* hexagonal perovskite Ta₄Ba₅O₁₅: PBE0 computed bandgap energy 5.4 eV; vs measured: optical gap 3.97 eV (hexagonal layered perovskite, powder, 298 K, UV-vis diffuse reflectance)
* tetragonal Ba₄SbSe₂Br (I4/mmm, no. 139): HSE06 hybrid DFT computed bandgap energy 1.2 eV
* tetragonal beryllium telluride BeTe (P4₂/mnm, no. 136), ε_[110] = -1%, uniaxial: HSE06 hybrid DFT computed bandgap energy 2.6 eV; vs measured: unstrained BeTe (zinc blende, F-43m): band gap 2.8 eV (300 K, indirect, optical reflection)
* Ba2Cu2RuO6 (C2/m): HSE06 hybrid DFT computed bandgap energy 0.5 eV
* ZnMoO4 (I41/a): HSE06 hybrid DFT computed bandgap energy 3.0 eV; vs measured: ZnMoO4 (P2/c): optical gap 3.17 eV (at an unstated temperature, by optical absorption, on a powder of microcrystals)
* trigonal ordered MoTe₀.₅Se₀.₅S (P3m1, no. 156): HSE06 hybrid DFT computed bandgap energy 0.0 eV
* tetragonal barium gold fluoride BaAu₂F₈ (I4̄, no. 82): GW (G0W0 from r2SCAN) computed bandgap energy 6.8 eV
* monoclinic Ir-Zn compound Ir₂Zn (Cm, no. 8): HSE06 hybrid DFT computed bandgap energy 0.0 eV